DFT results

r²SCAN+U predicts that NaMnZr2F11 [C2/m, no. 12] has a calculated band-gap energy of 4.36 eV. r²SCAN+rVV10 gives chalcopyrite BeGeP2 a density of 3.44 g/cm³, an energy above the lowest-energy combination of other phases of -41 meV atom⁻¹ and a cohesive energy per atom of 4.10 eV per atom. DFT-PBEsol predicts that Cs2Te [Pnma, no. 62] has a mean atomic volume of 50.4 Å³/atom. DFT-r2SCAN predicts that LuThNH3 [P3m1, no. 156] has a net magnetization of 0.00 μB per atom. DFT-HSE06 predicts that half-Heusler LiZnAs [F-43m, no. 216] has a calculated band-gap energy of 1.66 eV. Experimentally, it has a band gap of 1.51 eV (300 K, optical absorption edge). DFT-r2SCAN gives MgRh2Tl [Cmmm] a net magnetization of 0.00 μB per atom. DFT-r2SCAN gives NbWMo [Fmm2, no. 42] a G of 106 GPa and an E of 279 GPa. r²SCAN+rVV10 gives Na2GeO3 [Cmc21] a formation energy from the elements of -1.98 eV per atom. PBE+D3 gives GaAlP2 [P-4m2, no. 115] (remark: without LO-TO splitting) a maximum zone-center phonon frequency (no LO-TO splitting) of 433 cm⁻¹. DFT-HSE06 predicts that Na2DyScSe4 [R-3m, no. 166] (remark: 4f levels left out) has a calculated band-gap energy of 2.33 eV. strained cells' levels (r²SCAN, without spin-orbit coupling) gives BeICl [Immm, no. 71] (temperature: 300, bands: hse06, carriers: holes, doping: 19) a hole deformation potential of 1.5 eV. DFT-r2SCAN gives LiNO2 [Imm2, no. 44] a calculated band-gap energy of 2.52 eV.